{"compound": "WC-type vanadium(III) nitride", "method": "r²SCAN with the coupling to phonons", "Sommerfeld constant from r2SCAN with any spin-orbit coupling correction included [mJ/(mol K²)]": 0.45, "observed": "VN (B1, Fm-3m): Sommerfeld coefficient 8.6 mJ/(mol K²) (low-temperature specific heat)"}
{"compound": "1T-iridium ditelluride", "method": "Eliashberg theory (on r²SCAN's linear response, with PBEsol's spin-orbit correction)", "Sommerfeld constant from r2SCAN with any spin-orbit coupling correction included [mJ/(mol K²)]": 8.21, "anisotropic Migdal–Eliashberg critical temperature Tc (r²SCAN, SOC-corrected where applicable) [K]": 4.3, "electron-phonon coupling constant λ": 0.82, "Tc (iso. Eliashberg, r2SCAN, incl. any SOC correction) [K]": 4.2, "spread of the SC gap Δ(k) over the FS (r2SCAN, incl. any SOC correction) [%]": 25, "clean-limit λL (r2SCAN, SOC-corrected where applicable) [nm]": 63, "observed": "IrTe2 (C2/m): Sommerfeld coefficient 1.8 mJ/(mol K²) (at low temperatures, from the heat capacity, on a polycrystal)"}
{"compound": "NbGe₂ (niobium digermanide)", "space_group": "No. 70", "system": "spin-orbit: if heavy", "method": "r²SCAN with the coupling to phonons", "Sommerfeld constant from r2SCAN with any spin-orbit coupling correction included [mJ/(mol K²)]": 3.56, "observed": "NbGe2 (P6222): Sommerfeld coefficient 7.35 mJ/(mol K²) (by heat capacity, on a single crystal)"}
{"compound": "H-phase AlCTi₂", "method": "r²SCAN with the coupling to phonons", "Sommerfeld constant from r2SCAN with any spin-orbit coupling correction included [mJ/(mol K²)]": 3.30, "observed": "Sommerfeld coefficient 4.6 mJ/(mol K²) (MAX phase, low-temperature heat capacity)"}
{"compound": "Nb", "space_group": "Im-3m", "method": "r²SCAN with the coupling to phonons", "Sommerfeld constant from r2SCAN with any spin-orbit coupling correction included [mJ/(mol K²)]": 8.49, "observed": "Sommerfeld coefficient 7.79 mJ/(mol K²) (bcc)"}
{"compound": "ScS", "space_group": "P63/mmc", "system": "spin-orbit: if heavy", "method": "r²SCAN with the coupling to phonons", "Sommerfeld constant from r2SCAN with any spin-orbit coupling correction included [mJ/(mol K²)]": 3.95, "observed": "ScS (Fm-3m): Sommerfeld coefficient 5.16 mJ/(mol K²) (below 9 K, from the specific heat, on a polycrystal)"}
{"compound": "tetragonal tungsten monoboride", "method": "Eliashberg theory (on r²SCAN's linear response, with PBEsol's spin-orbit correction)", "Sommerfeld constant from r2SCAN with any spin-orbit coupling correction included [mJ/(mol K²)]": 1.96, "anisotropic Migdal–Eliashberg critical temperature Tc (r²SCAN, SOC-corrected where applicable) [K]": 1.4, "r2SCAN electron-phonon coupling constant λ including any spin-orbit correction": 0.47, "Tc (iso. Eliashberg, r2SCAN, incl. any SOC correction) [K]": 1.3, "spread of the SC gap Δ(k) over the FS (r2SCAN, incl. any SOC correction) [%]": 50, "clean-limit λL (r2SCAN, SOC-corrected where applicable) [nm]": 42, "observed": "Sommerfeld coefficient 2.12 mJ/(mol K²)"}
{"compound": "Bi₃Sr", "space_group": "No. 221", "method": "Eliashberg theory (on r²SCAN's linear response, with PBEsol's spin-orbit correction)", "Sommerfeld constant from r2SCAN with any spin-orbit coupling correction included [mJ/(mol K²)]": 14.14, "anisotropic Migdal–Eliashberg critical temperature Tc (r²SCAN, SOC-corrected where applicable) [K]": 6.6, "electron-phonon coupling constant λ": 1.86, "isotropic Migdal–Eliashberg critical temperature [K]": 6.5, "spread of the SC gap Δ(k) over the FS (r2SCAN, incl. any SOC correction) [%]": 18, "clean-limit λL (r2SCAN, SOC-corrected where applicable) [nm]": 65, "observed": "Sommerfeld coefficient 10.24 mJ/(mol K²) (from the heat capacity, on a single crystal), superconducting temperature 5.62 K (L1_2)"}
{"compound": "fcc iridium", "space_group": "No. 225", "method": "Eliashberg theory (on r²SCAN's linear response, with PBEsol's spin-orbit correction)", "Sommerfeld constant from r2SCAN with any spin-orbit coupling correction included [mJ/(mol K²)]": 2.93, "anisotropic Migdal–Eliashberg critical temperature Tc (r²SCAN, SOC-corrected where applicable) [K]": 0.7, "electron-phonon coupling constant λ": 0.43, "Tc (iso. Eliashberg, r2SCAN, incl. any SOC correction) [K]": 0.6, "clean-limit λL (r2SCAN, SOC-corrected where applicable) [nm]": 23, "coherence length ξ of the defect-free superconductor from r2SCAN, with any correction for spin-orbit interaction [nm]": 1302, "observed": "Sommerfeld coefficient 3.19 mJ/(mol K²) (A1), electron–phonon coupling constant 0.34 (by McMillan's formula)"}
{"compound": "LaSi₂ (lanthanum disilicide)", "space_group": "No. 131", "method": "r²SCAN with the coupling to phonons", "Sommerfeld constant from r2SCAN with any spin-orbit coupling correction included [mJ/(mol K²)]": 5.88, "observed": "LaSi2 (ThSi2 type, I41/amd): Sommerfeld coefficient 6 mJ/(mol K²) (polycrystal)"}
{"compound": "1T-palladium ditelluride", "method": "Eliashberg theory (on r²SCAN's linear response, with PBEsol's spin-orbit correction)", "Sommerfeld constant from r2SCAN with any spin-orbit coupling correction included [mJ/(mol K²)]": 5.43, "anisotropic Migdal–Eliashberg critical temperature Tc (r²SCAN, SOC-corrected where applicable) [K]": 1.4, "electron-phonon coupling constant λ": 0.55, "Tc (iso. Eliashberg, r2SCAN, incl. any SOC correction) [K]": 1.2, "spread of the SC gap Δ(k) over the FS (r2SCAN, incl. any SOC correction) [%]": 65, "clean-limit λL (r2SCAN, SOC-corrected where applicable) [nm]": 50, "observed": "Sommerfeld coefficient 6 mJ/(mol K²) (from 0.4 to 3 K, from the normal state's heat capacity, on a single crystal), electron–phonon coupling constant 0.572 (by McMillan's formula, McMillan equation)"}
{"compound": "V₂C (vanadium hemicarbide)", "space_group": "No. 164", "method": "r²SCAN with the coupling to phonons", "Sommerfeld constant from r2SCAN with any spin-orbit coupling correction included [mJ/(mol K²)]": 2.69, "observed": "VC0.5 (alloy, orthorhombic, Pbcn): Sommerfeld coefficient 2.27 mJ/(mol K²)"}
{"compound": "C₄CoSc₃", "space_group": "No. 71", "system": "spin-orbit: if heavy", "method": "r²SCAN with the coupling to phonons", "Sommerfeld constant from r2SCAN with any spin-orbit coupling correction included [mJ/(mol K²)]": 9.03, "observed": "Sommerfeld coefficient 5.704 mJ/(mol K²) (specific heat)"}
{"compound": "fcc metallic silver", "method": "r²SCAN with the coupling to phonons", "Sommerfeld constant from r2SCAN with any spin-orbit coupling correction included [mJ/(mol K²)]": 0.70, "observed": "Sommerfeld coefficient 0.67 mJ/(mol K²) (low-temperature calorimetry)"}
{"compound": "C54-titanium disilicide", "system": "spin-orbit: if heavy", "method": "r²SCAN with the coupling to phonons", "Sommerfeld constant from r2SCAN with any spin-orbit coupling correction included [mJ/(mol K²)]": 3.26, "observed": "Sommerfeld coefficient 3.36 mJ/(mol K²) (face-centred orthorhombic, single crystal, low-temperature heat capacity)"}
{"compound": "B2 LaMg", "system": "spin-orbit: if heavy", "method": "r²SCAN with the coupling to phonons", "Sommerfeld constant from r2SCAN with any spin-orbit coupling correction included [mJ/(mol K²)]": 8.69, "observed": "Sommerfeld coefficient 6.8 mJ/(mol K²) (specific heat)"}